Calculations on AlSiTe3 (space group P-31m) with r2SCAN+rVV10, quasi-harmonic to first order, at constant pressure, with the electrons' part, if any yield a heat capacity at constant pressure at 300 K by r2SCAN of 116.0 J/(mol K).

With r2SCAN+rVV10, quasi-harmonic to first order, at constant pressure, with the electrons' part, if any, we obtain for CuAlTeSe (space group Cc) a heat capacity at constant pressure at 300 K by r2SCAN of 93.6 J/(mol K).

With r2SCAN, quasi-harmonic to first order, at constant pressure, with the electrons' part, if any, we obtain for TiNb7N12 (space group Pm) a heat capacity at constant pressure at 300 K by r2SCAN of 364 J/(mol K).

In experiments on V3Te4 (C2/m), the heat capacity is 181 J/(mol K) (298.15 K, calorimetry). Calculations on V3Te4 (space group C2/m) with r2SCAN, quasi-harmonic to first order, at constant pressure, with the electrons' part, if any yield a heat capacity at constant pressure at 300 K by r2SCAN of 175.0 J/(mol K).